Calculated properties

crystal, symmetry, case, theory, result, experiment
Li2Ni3F12, P-1, -, r2SCAN meta-GGA, mean atomic volume 10.6 Å3/atom, -
Li4MnOCl4, P3m1, -, r2SCAN meta-GGA, density 2.51 g cm⁻³; energy relative to the most stable decomposition products 38 meV/atom; E_coh 3.76 eV/atom, -
TiGeO4, Cmmm, -0.8% biaxial strain in the (001) plane, DFT (PBE), theoretical minimum vertical band gap 1.187 eV, -
Ba3HfSiSe7, P63, -, r²SCAN+rVV10, mean atomic volume 30.9 Å3/atom, -
Dy2OS2, P2_1/c, -, r2SCAN meta-GGA, formation energy per atom -2.98 eV/atom, -
InAuPdSn, P3m1, -, SevenNet-0 (machine-learned potential), softest optical mode frequency at q = 0 (negative if unstable) 53.97 cm-1, -
trititanium aluminide (Ti3Al), P6_3/mmc, -, PET-OMAD-S (machine-learned potential), softest optical mode frequency at q = 0 (negative if unstable) 48.36 cm-1, -
Co2AlB2, Cmmm, "wavelength: 450, thickness: 10", DFT (PBEsol), C*ab 4; flat-surface solar absorptance 50 %; visible light transmission (VLT) at 10 nm film thickness 39 %; bandwidth of hyperbolic dispersion 0.00 eV; variation of reflectance R with polarisation at 450 nm 2 points, -
Pb2CdTe3, P-3m1, -, PET-OMat-S (machine-learned potential), bulk modulus K 39 GPa, -
rock-salt zirconium mononitride, Fm-3m, +0.75% shear strain between [110] and [001], DFT (PBEsol), "electronic density of states near the Fermi level (within about 0.2 eV) 0.328 states/eV per atom; average band velocity magnitude at EF 10.27 10⁵ m/s; direction-averaged Drude plasma frequency 8.919 eV; product of resistivity and electron mean free path, averaged over directions 6.534 10⁻¹⁶ Ω m²; energy difference ΔE with respect to the unstrained lattice 0.286 meV/atom; shear stress τ 0.950 GPa", "ZrN (Fm-3m): plasma energy = 7.35 eV (film, 295 K, Drude-Lorentz fit to published optical spectra)"
Cs2InSbCl6, Fm-3m, -, "r²SCAN+rVV10 with independent particles and HSE06's gap, where absorption reaches 1 per μm", photon energy at which the absorption coefficient reaches 1 μm⁻¹ 0.77 eV, -
4H hexagonal elemental silver, -, at 5 GPa, PBE+rVV10L, mean atomic volume 16.7 Å3/atom, Ag (P63/mmc) at ambient pressure: volume = 18.04 Å³/atom (diffraction)
Tl2AgI3, R-3, -, HSEsol, formation energy per atom -0.57 eV/atom, -
Ag3In, P-3m1, -, DFT-LDA, electronic density of states near the Fermi level (within about 0.2 eV) 0.288 states/eV per atom; average band velocity magnitude at EF 10.84 10⁵ m/s, -
SnGe2O6, P312, -, HSE06 hybrid DFT, theoretical band gap 2.54 eV, -
Sc4O4SeS(201), P2/m, -, band alignment in G0W0 (on r²SCAN's bands), E_vac − E_VBM at the G0W0 level 6.17 eV; G0W0 electron affinity of the most stable surface 2.85 eV, -
ordered In0.25Ga0.75P, P-4m2, -, PBEsol0, theoretical minimum vertical band gap 2.847 eV, -
artroeite (PbAl(OH)2F3), -, -, "the static χ⁽²⁾, static, by perturbation theory", largest static nonlinear optical coefficient d for parallel polarisations 0.00 pm/V; powder-averaged static SHG coefficient 0.00 pm/V, -
zirconium phosphite (Zr(HPO3)2), P-3, -, r²SCAN+rVV10, density 3.08 g cm⁻³; energy relative to the most stable decomposition products -28 meV/atom; E_coh 5.50 eV/atom, -
KLi2AlF6, Cmcm, -, r2SCAN meta-GGA, density 2.43 g cm⁻³; energy relative to the most stable decomposition products 27 meV/atom; E_coh 4.74 eV/atom, -
"Si:Al (N_Al = 10^19.83 cm⁻³, T_growth = 900 °C)", -, -, VASP (PBEsol), log₁₀ of the valence-band hole concentration in cm⁻³ 19.83; acceptor level above the valence band maximum 0.0310 eV; log₁₀ of the solute saturation concentration in cm⁻³ 18.96; solute supersaturation Δμ 0.231 eV, -
BaCdPb, P-6m2, -, r2SCAN meta-GGA, density 7.02 g cm⁻³; E_coh 2.56 eV/atom; N(EF) 0.149 per eV per atom, -
Ca6Sn5Si7O30, P-1, -, a fit to the RPA's screening (on r²SCAN's bands), range-separation parameter μ 1.42 Å⁻¹, -
AlSb2Te2BrCl4, C2/c, -, r²SCAN+rVV10, formation energy per atom -1.04 eV/atom, -
W2Pt6In2P, P4/mmm, -, r2SCAN meta-GGA, magnetic moment 0.00 μ_B/atom, -
BaAg2SiTe4, I222, -, HSE06 hybrid DFT, "theoretical smallest direct band-gap energy Eg,dir 0.18 eV", -
ordered Hf0.25Ti0.75O2, C2/m, -, DFT (PBE), theoretical minimum vertical band gap 1.912 eV, -
TiTa2Ru3, P4/mmm, -, DFT (PBEsol), formation energy per atom -0.45 eV/atom, -
Li3MnSn2O7, C2/c, -, r²SCAN+U, mean atomic volume 10.7 Å3/atom, -
KBeB3N4, Pmma, -, r2SCAN meta-GGA, mean atomic volume 13.5 Å3/atom, -
CaMn2P2, P-3m1, -, r²SCAN+rVV10, density 3.65 g cm⁻³; energy relative to the most stable decomposition products -115 meV/atom; E_coh 4.23 eV/atom, -
lead(II) hydroxide (Pb(OH)2), Fdd2, -, HSE06 hybrid DFT, theoretical band gap 4.67 eV, -